compound	space group	case	theory	remark	result	expt.
LiScNi2H6	Fm-3m	-	PET-OMat, quasi-harmonic to first order (on a structure that the potential relaxed and DFT didn't)	-	average linear thermal expansion coefficient at 300 K (machine-learning potential) 9.2 ppm/K; average linear CTE (300–1000 K, MLIP) 12.1 ppm/K; mean Grüneisen constant at 300 K using a machine-learned force field 0.88; a-axis CTE at 300 K (MLIP) 9.2 ppm/K; MLIP-predicted axial thermal expansion coefficient αb at 300 K 9.2 ppm/K; coefficient of linear thermal expansion parallel to c at 300 K (machine learning force field) 9.2 ppm/K	-
sphalerite zinc(II) selenide	-	+1% biaxial strain in the (111) plane	PBE	-	average volume per atom 24.0 Å3/atom	unstrained ZnSe (F-43m): volume 22.55 Å³/atom (diffraction)
FeAu2Ni4	R-3m	-	MACE-MPA-0 (machine-learned potential)	-	minimum optical phonon frequency ω_min at the Γ point (imaginary modes negative) 39.88 1/cm	-
trigonal GaBPSb	P3m1, trigonal	-	PBEsol	doubtful	static dielectric constant κ 12.3	-
hexagonal Li2BaIr3	P6/mmm, hexagonal	-	PBE	-	maximum atomic magnetic moment μ_max 0.44 μ_B; μ_0M_s 0.00 T; magnitude of the spin polarization at the Fermi level 0.0 %; energy change from FM to the most stable non-FM ordering -2 meV per magnetic atom	-
Ge(NH3)Br2	Cm	-	r2SCAN+rVV10	-	D_calc 3.26 g cm⁻³; energy relative to competing phases 19 meV atom⁻¹; cohesive energy per atom 3.22 eV/atom	-
monoclinic NaCuO2 (sodium cuprate(III))	C2/m, monoclinic	-	HSE06	-	calculated band gap 2.52 eV	-
hcp elemental silver	P63/mmc, hexagonal	started as hcp	SCC-DFTB (tight binding)	-	average volume per atom 19.3 Å3/atom	volume 17.81 Å³/atom (diffraction)
orthorhombic Ta5TiC6	Cmmm, orthorhombic	-	PBEsol	-	calculated band gap 0.00 eV	-
rhombohedral InAlO3	R3m, rhombohedral	-	r²SCAN	-	ΔHf -2.58 eV/atom	-
LiAuCuTl	F-43m	-	PET-OMat-S (machine-learned potential)	-	arithmetic mean of the Voigt and Reuss shear moduli 17.19 GPa; Young's modulus E in the Hill approximation 47.39 GPa; elastic stiffness constant C11 72.37 GPa; elastic stiffness constant C12 61.36 GPa; elastic stiffness constant C44 35.05 GPa; isotropic Poisson ratio (VRH) 0.379	-
zinc-blende germanium carbide	-	-	r²SCAN	-	D_calc 5.90 g cm⁻³; cohesive energy per atom 5.38 eV/atom	-
rhombohedral ZrSnF6	R-3, rhombohedral	-	r²SCAN	-	calculated band gap 4.67 eV	-
3R-WS2	R3m	sheet, 2 layers	PBE+D3(BJ)	-	cleavage energy 0.58 J/m²	-
cubic Cs2LiAlCl6	Fm-3m, cubic	-	r²SCAN	-	average volume per atom 25.8 Å3/atom	-
rhombohedral Co3Be4P	R-3m, rhombohedral	-	r²SCAN	-	D_calc 5.80 g cm⁻³; energy relative to competing phases 87 meV atom⁻¹; cohesive energy per atom 4.34 eV/atom; D(EF) 0.33 per eV per atom	-